Formula & Space group & lab value & Method & Remark & Result \\
\hline
AuIr₅S₈ & F-43m & - & r2SCAN & - & volume 17.7 Å³ per atom \\
PtCr₂Te₆ & P-31m & - & r2SCAN+rVV10 & - & volume 26.1 Å³ per atom \\
Ni₂Ir & P-3m1 & - & r2SCAN & - & theoretical band gap with spin-orbit coupling 0.00 eV \\
hexagonal NbN(10-10)/Cu₂ZnSiS₄(010) stack & - & - & r2SCAN+rVV10 & this method failed a lab check: work of separation & work of separation 0.614 J/m² \\
YPt₄Ga₂Al & R-3m & - & r2SCAN & - & colour CIELAB (L*) 84; colour CIELAB (a*) -4; colour CIELAB (b*) 10; colour CIELAB (C*) 11 \\
RbAlO2 & Fd-3m & volume = 15.47 Å³/atom (diffraction) & r2SCAN & - & volume 16.1 Å³ per atom \\
ZrRhPdAl & F-43m & - & r2SCAN & - & nearest neighbours (Rh–Al) 2.76 Å; nearest neighbours (Zr–Pd) 2.76 Å; nearest neighbours (Zr–Rh) 2.76 Å \\
Rb₃CdH₅ & I4/mcm & - & r2SCAN & - & hole mass (in the ab plane) 1.6 m_e; hole mass (along c) 1.2 m_e \\